We ran DFT-r2SCAN on Ag6GeF12 in R-3 and found that its enthalpy of formation is -1.64 eV atom⁻¹. We ran DFT-r2SCAN on B2 Fe1 in P63/mmc, hexagonal and found that its L* (CIELAB colour) is 75, its CIELAB red-green coordinate a* is -1, its CIELAB yellow-blue coordinate b* is -1 and its CIELAB chroma is 2. When Ca1 Pt2 Ti2 in I4/mmm, tetragonal is calculated with DFT-r2SCAN, the magnitude of the Ti quadrupole coupling constant is 20.1 MHz and the highest nuclear quadrupole resonance frequency of titanium is 4.31 MHz. We ran DFT-r2SCAN on Pb2 S1 Se2 Sn2 Te1 in Cm, monoclinic (-0.8% strain applied along the [010] axis) (remark: doubtful: the cells may differ in a second way, such as a distortion that only some of them made, so their differences needn't come from the stated change) and found that its elastic strain energy is 0.808 meV per atom and its uniaxial tensile stress (negative in compression) is -0.543 GPa. We ran DFT-r2SCAN on Ga3 Mg3 Pt1 Si2 in P-62m, hexagonal and found that its enthalpy of formation is -0.34 eV atom⁻¹. We ran HSE06+D3(BJ) on a Nb substitutional on Pt (site 4 of 5) in ordered PtS0.8Se1.2 in P3m1, trigonal (20% Nb substitution) and found that its theoretical electronic gap between occupied and empty levels is 0.000 eV. We ran r²SCAN with HSE06 band edges on a N substitutional on O in Ga1 In1 O3 in R-3, rhombohedral (remark: further charges may be stable) and found that its 0–0 transition energy for hole capture starting from charge state -1 is 2.25 eV, its structural relaxation energy after a defect of charge -1 captures a hole is 0.91 eV, its mean energy of the phonons coupled to hole capture by a centre of charge -1 is 49 meV, its lower bound on the HR factor for hole capture at charge -1 is 18.6, its ΔEb (classical, nonradiative hole capture, q = -1) is 0.50 eV and its PL peak position for radiative hole capture by the -1 charge state is 1.35 eV. We ran DFT-r2SCAN on Ca1 In3 Mg1 in I-4m2, tetragonal and found that its PDOS(EF) of calcium 3d orbitals per eV per atom of Ca is 0.22, its PDOS(EF) of indium 5s orbitals per eV per atom of In is 0.040 and its PDOS(EF) of indium 5p orbitals per eV per atom of In is 0.22. When Cu1 Pd12 Sn3 in P4/mmm, tetragonal is calculated with optPBE-vdW (remark: doubtful: the average over energy may be far from the value at the Fermi level itself, and can even change the other way), the DOS near EF (about ±0.4 eV) is 0.695 states/eV per atom. When double perovskite Ba2NiMoO6 is calculated with DFT-r2SCAN, the average volume per atom is 13.0 A^3/atom. As measured, it has a volume of 13.03 Å³/atom (diffraction). When As1 Ca1 Fe2 P1 in I4mm, tetragonal is calculated with DFT-r2SCAN, the Fe 3d orbital occupancy per atom is 6.8, the centre of gravity of the occupied Fe 3d states with respect to the Fermi energy is -2.86 eV, the As 4s orbital occupancy per atom is 1.7, the centre of gravity of the occupied As 4s states with respect to the Fermi energy is -11.71 eV, the As 4p orbital occupancy per atom is 4.2 and the centre of gravity of the occupied As 4p states with respect to the Fermi energy is -3.75 eV. We ran DFT-r2SCAN on B6 Gd2 Re1 in Pbam, orthorhombic and found that its density of states at the Fermi level with spin-orbit coupling is 0.22 per eV per atom.